{"formula": "C10H16MgO14 (P2/m, Z = 1, 150 K, diffraction)", "source": "measured", "volume of the conventional unit cell [Å³]": 374.5}
{"formula": "Li3SbO4 (P2/c, 16 atoms per cell, 293 K, diffraction)", "source": "measured", "volume of the conventional unit cell [Å³]": 151.8}
{"formula": "PuNi3 (R-3m, hexagonal axes, Z = 9, diffraction)", "source": "measured", "volume of the conventional unit cell [Å³]": 527.2}
{"formula": "SiH8C6NO2F3 (Pca21, Z = 4, 100 K, diffraction)", "source": "measured", "volume of the conventional unit cell [Å³]": 823.4}